Computed values

HSE06+D3(BJ) predicts that C6H11NO5 (space group P1) has a theoretical minimum direct band gap of 6.764 eV.
r2SCAN50 gives potassium zinc fluoride (K3Zn2F7) (space group I4/mmm) (+1.6% isotropic strain within the (100) plane) a theoretical minimum direct band gap of 11.95 eV.
LDA predicts that PbNb2O6 (space group C2/m) has a theoretical minimum direct band gap of 2.756 eV.
mTASK gives rubidium mercury selenide (Rb2HgSe) (space group Fm-3m) (keeping the Cs2HgSe lattice) a theoretical minimum direct band gap of 3.735 eV.
DD-RSH-CAM gives CSe2 (space group Pnma) a theoretical minimum direct band gap of 4.649 eV.
HSE06+D3(BJ) gives C4Cl4S3 (space group P-1) a theoretical minimum direct band gap of 3.170 eV and a direction-averaged hole mass m_h (harmonic mean) of 3.872 m_e.
GLLB-SC gives BaZrN2 (space group I-42d) a theoretical minimum direct band gap of 4.203 eV. Experimentally, BaZrN2 (P4/nmm) has a smallest direct gap of 1.99 eV (298 K, diffuse reflectance).
DD-RSH-CAM predicts that CS2 (space group P42/mnm) has a theoretical minimum direct band gap of 5.197 eV.
r2SCAN gives hafnium tin sulfide (HfSn2S6) (space group P-31m) a theoretical minimum direct band gap of 1.197 eV.
mBEEF predicts that Ag4In4Se5S3 (space group P1) (+2% biaxial strain in the (001) plane, other dimensions held) has a theoretical minimum direct band gap of 0.807 eV.
HSE06 predicts that GaAl3P2Sb2 (space group Amm2) (uniaxial [001] strain of -3%) has a theoretical minimum direct band gap of 1.132 eV, a direction-averaged hole mass m_h (harmonic mean) of 0.229 m_e, an E_strained − E_unstrained of 5.182 meV per atom and a σ (uniaxial, tension positive) of -2.178 GPa.
HSE06 gives calcium tin fluoride (Ca3SnF2) (space group Cmcm) a theoretical minimum direct band gap of 1.475 eV.
HSE06 gives Li2O (space group Fm-3m) (-3% biaxial strain in the (110) plane) a theoretical minimum direct band gap of 7.429 eV.
HSE06 gives rubidium aluminum hydride (Rb2AlH5) (space group P4/mmm) (keeping the Cs2AlH5 lattice) a theoretical minimum direct band gap of 3.426 eV.
HSE06 gives MgZn2S2Te (space group Imm2) (uniaxial [100] strain of -0.8%) a theoretical minimum direct band gap of 2.232 eV.
r2SCAN gives NaLiAu2Pb2Te4 (space group P2) a theoretical minimum direct band gap of 1.734 eV.